DFT results

## SrCoF₅ (C2/c), (112̄) face, top layer F, then F, F and Sr, from the bulk band edges
r2SCAN+U results
surface IP: 8.7 eV

## cadmium telluride, (110) face
r2SCAN+rVV10 results
surface IP: 5.5 eV
expt.: surface ionisation energy = 5.78 eV ((110) face, photothreshold)

## LaInF₆ (Fm3̄m), (100) face, top layer F, then LaInF₄, from the bulk band edges
HSE06 results
surface IP: 11.3 eV

## stannite copper cadmium germanium sulfide, (110) face, top layer a half-occupied layer of Cu, then S, from the bulk band edges
r2SCAN results
surface IP: 5.5 eV

## La₃Bi₅O₁₂ (I4̄3m), (100) face, top layer a half-occupied layer of La₂Bi₄, then Bi, from the bulk band edges
HSE06 results
surface IP: 5.3 eV

## Ba₂HfOS₃ (Immm), (010) face, 7.5 Å thick film
r2SCAN results
surface IP: 4.0 eV

## cubic boron arsenide, (110) face, top layer BAs, then BAs, from the bulk band edges
HSE06 results
surface IP: 5.5 eV

## CdZnTeSe (Cc), (201̄) face, top layer CdSe, then ZnTe, from the bulk band edges
r2SCAN+rVV10 results
surface IP: 5.6 eV

## SiGe (Fmmm), (001) face, 14.6-Å-thick slab passivated with hydrogen
PBEsol results
surface IP: 4.3 eV

## SrB₄S₇ (Pmn2₁), (100) face, top layer BS₂, then S, from the bulk band edges
HSE06 results
surface IP: 6.6 eV

## Cs₂In₂As₂O (C2/m), (010) face, 10.8 Å thick film
HSE06 results
surface IP: 4.1 eV

## anosovite-type tantalum(V) nitride, (110) face, top layer 2 N, then N, from the bulk band edges
HSE06 results
surface IP: 6.3 eV
expt.: Ta3N5 (orthorhombic, Cmcm): surface ionisation energy = 6.2 eV (nanostructure, UPS)

## La₃Ta₂N₅S₂ (I4/mmm), (001) face, top layer S, then La, from the bulk band edges
HSE06 results
surface IP: 5.7 eV

## C6H8ClCuN2 (C2/c), (100) surface, ending in H2Cl over 2 C, from the bulk band edges
r2SCAN+rVV10 results
surface IP: 5.5 eV

## MgCdZn₂Se₄ (Cm), (010) face, 4.1 Å thick film
r2SCAN+D3(BJ)-ATM results
surface IP: 6.2 eV

## KBi₂CuS₄ (Cmc2₁), (100) face, top layer a half-occupied layer of KBi₂CuS₄, then KBi₂CuS₄, from the bulk band edges
HSE06 results
surface IP: 5.0 eV

## BaGe2 (Pnma), (001) surface
r2SCAN results
surface IP: 3.2 eV

## cadmium bromide, free-standing 2D crystal, +2% in-plane uniaxial strain perpendicular to the shortest lattice vector, other dimensions fixed
r2SCAN results
IP: 7.7 eV

## cubic RbCdF3 (Pm-3m), (110) surface, ending in half a plane of F over RbCdF, from the bulk band edges
HSE06 results
surface IP: 8.4 eV

## Cu2GaAlSe4 (I-4), (101) surface, ending in Se over Ga, Se and Al, from the bulk band edges
r2SCAN results
surface IP: 5.2 eV

## bismuth sulfide (C2/m), (100) face, top layer S, then S and Bi, from the bulk band edges
HSE06 results
surface IP: 6.1 eV

## NASICON-type MnTi₄(PO₄)₆, (0001) face, top layer Ti, then 3 O, from the bulk band edges
r2SCAN+U results
surface IP: 8.3 eV

## Li₂ZnSiTe₄ (I4̄2m), (101) face
r2SCAN results
surface IP: 4.9 eV

## zircon scandium vanadate, (110) face, 4.8 Å thick film
r2SCAN results
surface IP: 8.1 eV

## Sm₃OsO₇ (Cmcm), (101) face, top layer a half-occupied layer of O, then O and O, from the bulk band edges
r2SCAN results
remark: 4f levels left out
surface IP: 5.4 eV

## Nd₃N₂SeBr (Pnma), (100) face
r2SCAN+D4 results
remark: 4f levels left out
surface IP: 3.6 eV

## Si2GeN4 (P21/m), (010) surface, 7.4 Å film
r2SCAN results
surface IP: 6.0 eV

## InWO₄ (Cmmm), (010) face, top layer O, then InWO₂, from the bulk band edges
HSE06 results
surface IP: 5.9 eV

## Zn₂GeSiAs₄ (I4̄), (001) face, top layer a half-occupied layer of As, then ZnGe, from the bulk band edges
r2SCAN results
surface IP: 5.2 eV

## Hg₂BeTe₃ (Cmc2₁), (100) face, top layer Hg, then Te, from the bulk band edges
HSE06 results
surface IP: 5.3 eV

## kermesite (antimony oxysulfide), (101̄) face
r2SCAN+D4 results
surface IP: 5.5 eV

## BaO₃ (Aea2), (011) face, top layer a half-occupied layer of Ba, then a half-occupied layer of O and O, from the bulk band edges
HSE06 results
surface IP: 4.2 eV